- Al$_{20}$Cr$_2$Ho (Fd-3m, No. 227): r2SCAN meta-GGA (remark: metallic, and in good metals electrons carry most of the heat) B/G 1.61, compressional wave velocity 6.81 km s⁻¹, transverse sound velocity 3.97 km s⁻¹, average sound speed v$_{avg}$ 4.40 km s⁻¹, Debye characteristic temperature 520 K, κ$_{min}$ 1.3 W m⁻¹ K⁻¹
- Ir$_2$RhNb (P4/mmm, No. 123): r2SCAN meta-GGA stiffness coefficient c$_{11}$ 524 GPa, stiffness coefficient c$_{12}$ 203 GPa, stiffness coefficient c$_{13}$ 223 GPa, stiffness coefficient c$_{33}$ 510 GPa, stiffness coefficient c$_{44}$ 240 GPa, stiffness coefficient c$_{66}$ 237 GPa
- Sc3CAs (Cmcm): r2SCAN meta-GGA net magnetic moment μ 0.00 Bohr magnetons per atom
- CdAg$_2$O$_4$ (I4$_1$/amd, No. 141): r2SCAN meta-GGA F$_{vib}$(50 K) 57 meV atom⁻¹, F$_{vib}$(100 K) 54 meV atom⁻¹, F$_{vib}$(200 K) 41 meV atom⁻¹, F$_{vib}$(298 K) 20 meV atom⁻¹, F$_{vib}$(600 K) -82 meV atom⁻¹, F$_{vib}$(1000 K) -275 meV atom⁻¹
- ThO$_2$ (Fm-3m, No. 225), on the r2SCAN structure: HISS theoretical bandgap 6.88 eV; vs experiment: band gap 6.0 eV (fluorite)
- IrRh$_5$Zr$_4$ (C2/m, No. 12): r2SCAN meta-GGA Bader volume averaged over Zr sites 12.6 Å³, Bader volume averaged over Rh sites 19.1 Å³, Bader volume averaged over Ir sites 21.6 Å³
- GaMnCaSrO$_5$ (C2, No. 5): r2SCAN+SOC magnetocrystalline anisotropy constant 0.98 MJ/m³, E$_{MCA}$ 0.70 meV per magnetic atom
- stillwellite-type SrBAsO$_5$: r2SCAN meta-GGA r2SCAN band gap before spin-orbit correction 4.27 eV
- CrGa$_2$InS$_6$ (C2/c, No. 15), at 300 K: r2SCAN meta-GGA upper cut-off frequency enclosing 50% of the integrated spectral thermal conductivity κ(ω) for 100 nm grains 46 cm⁻¹, upper cut-off frequency enclosing 90% of the integrated spectral thermal conductivity κ(ω) for 100 nm grains 174 cm⁻¹
- Rh(001)/SiO$_2$(001) (α-cristobalite structure) interface: r2SCAN+rVV10 metal–substrate distance 1.52 Å
- AlTh$_2$Si$_2$ (Immm, No. 71): r2SCAN meta-GGA spectral extent of optical hyperbolicity 0.00 eV, mean imaginary part of the interband dielectric function from 800 to 2500 nm 36
- SnCu$_2$BaS$_4$ (C2, No. 5): r2SCAN meta-GGA stiffness coefficient c$_{46}$ -4.8 GPa
- ZnCd$_4$S$_5$ (I-4, No. 82), $\mathrm{N_{S}}$ defect (next to 4 Cd), 6.67% N: DD-RSH-CAM theoretical largest gap near E$_F$ 1.213 eV, theoretical energy separation between the highest filled and lowest empty states 0.800 eV, total spin moment per cell 0.999 μ_B, maximum local spin moment 0.515 μ_B
- In2Te3 (I41md), Zn on In's site, in the growth that favours it most: r2SCAN+rVV10 with HSE06 band edges (remark: further charges may be stable) charge-state +1 formation energy (E$_F$ at the VB maximum) 1.34 eV, charge-state 0 formation energy (E$_F$ at the VB maximum) 1.04 eV, charge-state -1 formation energy (E$_F$ at the VB maximum) 1.45 eV
- SnMg$_7$ (P-6m2, No. 187): r2SCAN meta-GGA bare conduction-electron plasma energy E$_p$ 5.80 eV, lowest principal unscreened plasma frequency 5.66 eV, position of the lowest plasmon resonance 11.62 eV, −ε′/ε″ (633 nm) 1.9, solar absorptivity of the opaque material 15 %, T$_{vis}$ of a 10 nm film 18 %
- Sn$_2$Au$_6$Ag (C2/m, No. 12): r2SCAN meta-GGA EFG tensor eigenvalue V$_{zz}$ for Ag 5.65 ×10²¹ V/m², EFG asymmetry (Ag) 0.46, EFG tensor eigenvalue V$_{zz}$ for Sn 13.3 ×10²¹ V/m², EFG asymmetry (Sn) 0.37
- Ni-lizardite (Ni$_3$Si$_2$O$_9$H$_4$), (0001)-oriented surface: r2SCAN+U+rVV10 (remark: may be polar) surface energy σ 0.50 J m-2
- zinc-blende InP (F-43m), Li on In's site: r2SCAN+rVV10 with HSE06 band edges (remark: further charges may be stable) (0/-) level relative to the valence band maximum 0.04 eV, (0/-) level's depth below the conduction band minimum 1.37 eV, (-/2-) level relative to the valence band maximum 0.18 eV, (-/2-) level's depth below the conduction band minimum 1.24 eV
- Pd$_3$GeBi$_2$ (Cmc2$_1$, No. 36): r2SCAN meta-GGA EFG tensor eigenvalue V$_{zz}$ for Ge 6.14 ×10²¹ V/m², EFG asymmetry (Ge) 0.96, magnitude of C$_Q$(Ge) 29.1 MHz, highest nuclear quadrupole resonance frequency of germanium 4.46 MHz, EFG tensor eigenvalue V$_{zz}$ for Bi 38.5 ×10²¹ V/m², EFG asymmetry (Bi) 0.65
- Ta$_6$Sr$_3$Si$_4$O$_{26}$ (P-62m, No. 189): r2SCAN meta-GGA ω$_{LO}$,max 1199 cm⁻¹
- CrB-type CoY: HSE06 hybrid DFT theoretical bandgap 0.00 eV
- NiMgO$_2$ (R-3m, No. 166): r2SCAN+U F$_{vib}$(50 K) 68 meV atom⁻¹, F$_{vib}$(100 K) 67 meV atom⁻¹, F$_{vib}$(200 K) 61 meV atom⁻¹, F$_{vib}$(298 K) 48 meV atom⁻¹, F$_{vib}$(600 K) -27 meV atom⁻¹, F$_{vib}$(1000 K) -183 meV atom⁻¹
- BiK$_7$O$_2$ (Cmmm, No. 65): r2SCAN+rVV10 average K Bader charge 0.73 e, average Bi Bader charge -2.04 e, average O Bader charge -1.53 e
- CuC$_2$N$_3$ (Pnma, No. 62): HSE06 hybrid DFT (remark: doubtful: it relaxed to a cell whose proportions differ from the given one's by over 8%) theoretical bandgap 4.66 eV
- C4HN5 (P21/c), at 2 GPa: DD-r2SCANH theoretical minimum direct band gap 6.462 eV
- cubic ThTe(110) on a cubic GeTe(100) substrate: r2SCAN+rVV10 (remark: this method failed a lab check: work of separation) ideal work of separation 1.22 J m-2
- Ta$_2$YLaO$_8$ (P2/c, No. 13), 2 + 2 superlattice: r2SCAN-L electron effective mass m* 2.02 m_0
- Fe$_2$NbTi (P4/mmm, No. 123): r2SCAN meta-GGA minimum titanium–iron bond distance d$_{min}$ 2.62 Å, minimum niobium–iron bond distance d$_{min}$ 2.64 Å
- CuP$_2$ (P2$_1$/c, No. 14), on the r2SCAN structure: an optimally tuned hybrid with spin-orbit coupling theoretical bandgap 1.38 eV; vs experiment: band gap 1.51 eV (optical absorption edge at room temperature)
- NiTi2S4 (C2/m), (20-1) surface, ending in S over Ti: r2SCAN meta-GGA workfunction 4.76 eV
- WTaAgO$_6$ (R3, No. 146): r2SCAN meta-GGA (remark: signs depend on the cell's orientation) SHG tensor component d$_{33}$ -16.2 pm/V, SHG tensor component d$_{31}$ -13.8 pm/V, SHG tensor component d$_{11}$ -9.41 pm/V, SHG tensor component d$_{22}$ -8.01 pm/V
- CaScPd2Al4 (Amm2): r2SCAN meta-GGA spectral extent of optical hyperbolicity 0.00 eV, mean imaginary part of the interband dielectric function from 800 to 2500 nm 32